Computed values

compound; symmetry; case; method; result; experiment
tetragonal LaYS₂; No. 123; -; SCAN; volume 23 Å³/atom; -
monoclinic Cs₂CuPSe₄; No. 5; -; r2SCAN, of the electrons alone, at long wavelengths; "index of refraction 2.167; optical anisotropy Δn 0.294"; -
ZnTe; F-43m; at 2 GPa; mBJ+SOC; calculated minimum direct energy gap 2.428 eV; ZnTe (F-43m) at ambient pressure: band gap 2.26 eV (bulk)
tetragonal bismuth oxybromide; No. 129; -; r2SCAN+rVV10; volume 21 Å³/atom; volume 20.64 Å³/atom (diffraction)